[r²SCAN+rVV10] C1 S1 Ta2 in P63/mmc: volume = 14 Å^3/atom
[r²SCAN+U] Mo1 O4 P1 in Pnma: mass per unit volume = 4.39 g/cm3, E_compound − E_competing phases = 5 meV atom⁻¹
[AM05] ordered In0.5Ga0.5P in R-3m: calculated band-gap energy = 0.0 eV [experiment: In0.5Ga0.5P (phase not stated): band gap 1.86 eV (lattice-matched to GaAs; varies with ordering)]
[r²SCAN+rVV10] C2 Nb4 P1 S2 in R3m: mass per unit volume = 6.06 g/cm3, cohesive energy (E_coh) = 6.80 eV/atom, total density of states (TDOS) at E_F = 0.27 per eV per atom
[PET-OMat, quasi-harmonic to first order (on a structure that the potential relaxed and DFT didn't)] tetragonal RbCrF3 perovskite in I4/mcm: average linear thermal expansion coefficient at room temperature (machine-learning potential) = 39.3 ×10⁻⁶ K⁻¹, lattice thermal expansion coefficient (1/a)(da/dT) at room temperature with an ML potential = 58.2 ×10⁻⁶ K⁻¹, coefficient of thermal expansion in the b direction at room temperature calculated with a machine learning interatomic potential = 58.2 ×10⁻⁶ K⁻¹, MLIP-predicted c-axis CTE at room temperature = 1.6 ×10⁻⁶ K⁻¹
[DFT-PBEsol] body-centered cubic Ag: mass per unit volume = 10.68 g/cm3, avg. NN distance r_NN = 2.793 Å, unit-cell parameter a = 3.225 Å, shortest Ag nearest-neighbor distance = 2.793 Å [experiment: Ag (cubic close-packed, Fm-3m): density 10.5 g/cm³]
[DFT (LDA)] LaSF in P4/nmm, +3% biaxial strain in the (001) plane, other dimensions held: calculated direct band gap = 1.436 eV [experiment: unstrained LaSF (P4/nmm): band gap 2.71 eV (powder, diffuse reflectance)]
[DFT-r2SCAN] ordered Cd0.5Zn0.5Se in P3m1, at a pressure of 2 GPa: lowest q = 0 optical phonon frequency ν_opt (minus sign if imaginary) = 38.57 cm^-1
[PET-OMat-S (machine-learned potential)] Hf3 S5 Te1, neutral Hf vacancy defect (6-fold site) in a sheet, supercell size: 27 atoms, reference: pure elements: ΔE_f = 6.1 eV
[r²SCAN+rVV10] BaSiO3 in Pbcm: mass per unit volume = 4.99 g/cm3, E_compound − E_competing phases = 39 meV atom⁻¹, cohesive energy (E_coh) = 6.36 eV/atom [experiment: BaSiO3 (P212121): density 4.4 g/cm³]
[PET-OMAD-S (machine-learned potential)] N4 Nb2 Ru1 Zr1 in P-6m2: lowest q = 0 optical phonon frequency ν_opt (minus sign if imaginary) = -182.4 cm^-1
[DFT-r2SCAN] Ba1 N2 Zn2 in P-3m1: volume = 15 Å^3/atom